DFT results

yttrium molybdenum oxide (Y3MoO7) [C222_1, #20], (001) surface, top layer 2 O, then YMo, from the bulk band edges
functional: r2SCAN+U
surface electron affinity (EA): 3.82 eV

La-Cu-Ga compound LaCuGa3 [I4mm, #107], (101) surface, top layer a half layer of La, then Ga and Ga
functional: r²SCAN
E_vac − EF: 3.13 eV

CsFeS2O8 [P-3, #147]
functional: PET-OMat-S (machine-learned potential)
remark: not the ground state
Voigt–Reuss–Hill shear modulus: 20.72 GPa
Young's modulus (Voigt–Reuss–Hill average): 48.77 GPa
C11: 66.00 GPa
C12: 3.24 GPa
C13: 15.30 GPa
C33: 32.85 GPa

MgV2O6(10-1) with a Li(100) overlayer
functional: r2SCAN+rVV10
remark: this method failed a lab check: work of separation
ideal work of separation: 2.85 J m⁻²

KAlSiO4 [I-4, #82]
functional: r²SCAN
mh* (harmonic average over directions): 2.397 mₑ

cesium potassium indium bromide (CsK2In3Br6) [C2/m, #12]
functional: HSE
theoretical electronic band gap: 3.11 eV

MgSnI4 [C2/m]
functional: r2SCAN+rVV10
shortest Mg–I bond length: 2.93 Å
shortest Sn–I bond length: 3.15 Å

strontium gallium arsenide (SrGa2As2) [P2/m, #10]
functional: HSE
theoretical electronic band gap: 0.83 eV

NaBa3SbS6 [R-3c, #167]
functional: r2SCAN+rVV10
Ba 5p orbital occupancy per atom: 6.0
band center ε_5p − E_VBM of occupied Ba states: -11.84 eV
Sb 5s orbital occupancy per atom: 1.4
band center ε_5s − E_VBM of occupied Sb states: -10.02 eV
Sb 5p orbital occupancy per atom: 2.5
S 3p orbital occupancy per atom: 5.1

Cu5Co19O32 [Cm]
functional: r2SCAN+U
volume per atom: 9.3 Å³ per atom

inverse perovskite Ce3AlC, Zn-for-Al substitution, 1/8 substitution
functional: HSE
remark: doubtful: it includes the strain energy of another functional's geometry
substitution energy E_sub: 0.89 eV

Fe [Fm-3m, #225]
functional: GGA-PBEsol
volume per atom: 9.9 Å³ per atom
observed: volume = 11.58 Å³/atom (diffraction)

Na2MnBr2Cl2 [Cmmm, #65]
functional: r2SCAN+U+rVV10
magnetic moment per atom: 0.00 μB/atom

niobium vanadium nitride (NbVN2) [P3m1, #156]
functional: PET-MAD-S 1.6 (machine-learned potential)
lowest zone-center optical phonon frequency (negative if imaginary): 111.4 cm-1

La6Ac2O10NF [P2/m, #10]
functional: r²SCAN
magnetic moment per atom: 0.00 μB/atom

rubidium lutetium bromide (Rb3LuBr6) [R-3, #148]
functional: GGA-PBEsol
volume per atom: 39.2 Å³ per atom